Calculated properties

[r²SCAN] monoclinic Hf3Zn2Ga4 in C2/m: distance to the convex hull = 48 meV atom⁻¹, cohesive energy = 4.15 eV atom⁻¹, total density of states (TDOS) at EF = 0.20 per eV per atom, bare electronic specific heat coefficient γ = 4.32 mJ/(mol K²), crystal density = 10.45 g/cm³, heat of formation with spin-orbit effects included = -0.438 eV atom⁻¹
[r²SCAN] hexagonal Y3NiPd2In3 in P-62m: distance to the convex hull = 0.0 meV atom⁻¹, cohesive energy = 4.40 eV atom⁻¹, total density of states (TDOS) at EF = 0.87 per eV per atom, bare electronic specific heat coefficient γ = 18.36 mJ/(mol K²), crystal density = 7.71 g/cm³
[PBEsol+DMFT] tetragonal TiAg2Al in P4/mmm: electronic specific heat coefficient = 12.796 mJ/(mol K²)
[PBEsol+DMFT] rhombohedral perovskite LaNiO3: electronic specific heat coefficient = 9.525 mJ/(mol K²); vs experimental value: Sommerfeld coefficient 11.7 mJ/(mol K²) (on a single crystal)